Simulation summary

Q: What does LDA give for Y$_{4}$AsSbBi$_{2}$ (P2/m)?
A: The volume is 27 Å³/atom.

Q: What does PET-MAD-S 1.6 (machine-learned potential) give for SrCaMg4Si2Sn2 (Amm2)?
A: The volume is 24 Å³/atom.

Experimentally, C2H3CdCl2N3S (P21/c) has a volume of 14.77 Å³/atom (297 K, diffraction).
Q: What does r2SCAN+rVV10 give for C$_{2}$H$_{3}$CdCl$_{2}$N$_{3}$S (P2$_{1}$/c)?
A: The volume is 14 Å³/atom.

When CaAlTaO5 (P21/c) is measured, the volume is 12.47 Å³/atom (170 K, diffraction).
Q: What does r2SCAN+rVV10 give for CaAlTaO5 (C2/c)?
A: The volume is 12 Å³/atom.

Q: What does PET-MAD-S 1.6+D3(BJ) (machine-learned potential) give for Sc2InGaN4 (Cmmm)?
A: The volume is 11 Å³/atom.

Task: estimate the r2SCAN result for Li2Ba2O3 (I4/mmm).
Answer: volume 17 Å³/atom

Q: What does r2SCAN give for Na$_{2}$LiCa$_{3}$Mg$_{3}$Sb$_{2}$AsTe$_{3}$ (P31m)?
A: The volume is 28 Å³/atom.

Task: estimate the EAM (force field) result for Cu$_{2}$Al$_{3}$ (P$\bar{3}$m1).
Answer: volume 16 Å³/atom

Q: What does r2SCAN-L give for TiIrCoAl (F$\bar{4}$3m)?
A: The volume is 14 Å³/atom.

Task: estimate the r2SCAN result for Y$_{7}$V$_{8}$O$_{24}$ (Cm).
Answer: volume 11 Å³/atom

Experimentally, CuAlS2 (I-42d) has a volume of 18.57 Å³/atom (diffraction).
Q: What does PET-OMAD-S (machine-learned potential) give for copper aluminium disulphide (CuAlS$_{2}$) (P6$_{3}$/mmc)?
A: The volume is 18 Å³/atom.

Task: estimate the r2SCAN+rVV10 result for Zn$_{4}$Te$_{3}$Se (I$\bar{4}$2m).
Answer: volume 27 Å³/atom